{"compound": "SrSc₄Si₅O₁₇", "space_group": "P2₁/m, no. 11", "method": "r²SCAN", "bulk modulus [GPa]": 136}
{"compound": "α-AgGaO₂", "experimental value": "bulk modulus 172 GPa (delafossite, powder, high-pressure X-ray diffraction)", "method": "vdW-DF2", "bulk modulus [GPa]": 118}
{"compound": "BaMoO₄", "space_group": "P2₁/m, no. 11", "experimental value": "BaMoO4 (scheelite, I41/a): bulk modulus 56 GPa (high-pressure synchrotron powder X-ray diffraction)", "method": "PET-OMAD-S (machine-learned potential)", "bulk modulus [GPa]": 37}
{"compound": "Sr₂FeIr", "space_group": "R3m, no. 160", "method": "r2SCAN+rVV10", "bulk modulus [GPa]": 31}
{"compound": "YSc2MgPt4", "space_group": "R-3m", "method": "r²SCAN", "bulk modulus [GPa]": 115}
{"compound": "fergusonite LuNbO4", "space_group": "C2/c", "method": "r²SCAN", "bulk modulus [GPa]": 162}
{"compound": "V6Mo5Fe", "space_group": "Immm", "method": "r²SCAN", "bulk modulus [GPa]": 215}
{"compound": "ordered Hf₀.₆Zr₀.₄", "space_group": "Cmcm, no. 63", "method": "r²SCAN", "bulk modulus [GPa]": 104}